## LiAgSO4 (I-4)
r²SCAN results
ΔE_hull: 20 meV per atom
atomisation energy per atom: 4.18 eV/atom
theoretical density: 3.60 g/cc

## Ce3ONSe2 (C2/m)
r²SCAN results
remark: One structure of this formula that might lie lower, Ce3ONSe2 (from the Materials Project, space group Cm, with 21 atoms in its primitive cell), went uncalculated, so the energy above the hull may be too low
ΔE_hull: 2 meV per atom

## TlCaSCl (R3m)
r2SCAN+rVV10 results
ΔE_hull: 20 meV per atom
atomisation energy per atom: 4.07 eV/atom
theoretical density: 4.72 g/cc
formation energy per atom including spin-orbit coupling: -1.796 eV/atom

## K2Y4Sn2S11 (P4/ncc)
r2SCAN+rVV10 results
ΔE_hull: 21 meV per atom
atomisation energy per atom: 4.87 eV/atom
theoretical density: 3.28 g/cc
formation energy per atom including spin-orbit coupling: -1.710 eV/atom

## Na9ScMo6O24 (R-3)
r²SCAN results
ΔE_hull: 15 meV per atom
atomisation energy per atom: 5.21 eV/atom
theoretical density: 3.27 g/cc

## VP2O4Cl7 (P-1)
r2SCAN+rVV10 results
ΔE_hull: 0.0 meV per atom
atomisation energy per atom: 3.92 eV/atom
theoretical density: 2.33 g/cc

## Sr2CaMg (P4mm)
r²SCAN results
ΔE_hull: 38 meV per atom
atomisation energy per atom: 1.86 eV/atom
theoretical density: 2.28 g/cc

## Na2AlF5 (Cmcm)
r²SCAN results
ΔE_hull: 39 meV per atom
atomisation energy per atom: 4.71 eV/atom
theoretical density: 2.58 g/cc

## C14H8S4 (P-1)
r2SCAN+rVV10 results
ΔE_hull: 199 meV per atom
atomisation energy per atom: 5.24 eV/atom
theoretical density: 1.65 g/cc

## SrCu4TiO(PO4)4 (P42_12)
r²SCAN results
ΔE_hull: 0.0 meV per atom
atomisation energy per atom: 5.30 eV/atom
theoretical density: 4.10 g/cc

## Cs2Mg3VF12 (C2/m)
r2SCAN+U results
ΔE_hull: 35 meV per atom
theoretical density: 3.73 g/cc

## MgIrTaO6 (P4_2nm)
r²SCAN results
ΔE_hull: 75 meV per atom
atomisation energy per atom: 5.93 eV/atom
theoretical density: 8.22 g/cc
formation energy per atom including spin-orbit coupling: -2.185 eV/atom
cohesive energy per atom with spin-orbit coupling (SOC): 5.81 eV/atom

## M-fergusonite SmNbO4
r²SCAN results
remark: 4f levels left out
ΔE_hull: 0.0 meV per atom
theoretical density: 6.57 g/cc

## PbNiF6 (R-3)
r2SCAN+U results
ΔE_hull: 0.0 meV per atom
theoretical density: 5.87 g/cc
formation energy per atom including spin-orbit coupling: -2.151 eV/atom

## YBO3 (R-3c)
r²SCAN results
ΔE_hull: 32 meV per atom
atomisation energy per atom: 7.11 eV/atom
theoretical density: 4.13 g/cc

## K3BiSe3 (P2_13)
r2SCAN+rVV10 results
ΔE_hull: 0.0 meV per atom
atomisation energy per atom: 3.04 eV/atom
theoretical density: 4.12 g/cc
formation energy per atom including spin-orbit coupling: -1.101 eV/atom

## FrVCl3 (P6_3/mmc)
r2SCAN+U+rVV10 results
ΔE_hull: 0.0 meV per atom
theoretical density: 4.55 g/cc
formation energy per atom including spin-orbit coupling: -1.955 eV/atom

## BaGdCuO2(BO3) (P4bm)
r2SCAN+U results
ΔE_hull: 0.0 meV per atom
theoretical density: 6.69 g/cc

## YCuS2 (P2/m)
r²SCAN results
ΔE_hull: 7 meV per atom
atomisation energy per atom: 5.08 eV/atom
theoretical density: 4.40 g/cc

## Rb2PbCd2Se4 (C2/m)
r2SCAN+rVV10 results
ΔE_hull: 7 meV per atom
atomisation energy per atom: 3.00 eV/atom
theoretical density: 5.52 g/cc
formation energy per atom including spin-orbit coupling: -0.951 eV/atom

## C10H12N2O3S (P-1)
r2SCAN+rVV10 results
ΔE_hull: 301 meV per atom
atomisation energy per atom: 4.67 eV/atom
theoretical density: 1.48 g/cc

## RaNp(PO4)2 (C2/c)
r2SCAN+U results
ΔE_hull: 0.0 meV per atom
theoretical density: 6.66 g/cc

## Ba3Te2S (Immm)
r2SCAN+rVV10 results
ΔE_hull: 40 meV per atom
atomisation energy per atom: 4.65 eV/atom
theoretical density: 4.89 g/cc
formation energy per atom including spin-orbit coupling: -2.181 eV/atom

## CaPb2US6 (P2_1/c)
r2SCAN+rVV10 results
ΔE_hull: 69 meV per atom
atomisation energy per atom: 4.54 eV/atom
theoretical density: 5.83 g/cc
formation energy per atom including spin-orbit coupling: -1.219 eV/atom

## Ca2FeAl2Si4BO16 (P-1)
r2SCAN+U results
ΔE_hull: 55 meV per atom
theoretical density: 3.37 g/cc

## CoBr2·4H2O (P2_1/c)
r2SCAN+U+rVV10 results
ΔE_hull: 4 meV per atom
theoretical density: 2.86 g/cc

## Rb3RuCl7 (P4/mbm)
r2SCAN+rVV10 results
ΔE_hull: 46 meV per atom
atomisation energy per atom: 3.33 eV/atom
theoretical density: 3.17 g/cc

## K2AuTlO (P21/m)
r2SCAN+rVV10 results
ΔE_hull: 112 meV per atom
atomisation energy per atom: 2.87 eV/atom
theoretical density: 5.97 g/cc
formation energy per atom including spin-orbit coupling: -0.674 eV/atom

## Y6NbO12 (R-3)
r²SCAN results
ΔE_hull: 25 meV per atom
atomisation energy per atom: 7.05 eV/atom
theoretical density: 5.28 g/cc

## ordered CaHf0.5Zr0.5N2 (P2/m)
r²SCAN results
ΔE_hull: 1 meV per atom
atomisation energy per atom: 6.21 eV/atom
theoretical density: 6.42 g/cc
formation energy per atom including spin-orbit coupling: -1.791 eV/atom

## Na2MnUN4 (P2/m)
r²SCAN results
ΔE_hull: 9 meV per atom
atomisation energy per atom: 4.58 eV/atom
theoretical density: 6.59 g/cc
formation energy per atom including spin-orbit coupling: -0.858 eV/atom

## ScNiAs (F-43m)
r²SCAN results
ΔE_hull: 7 meV per atom
atomisation energy per atom: 4.93 eV/atom
theoretical density: 6.10 g/cc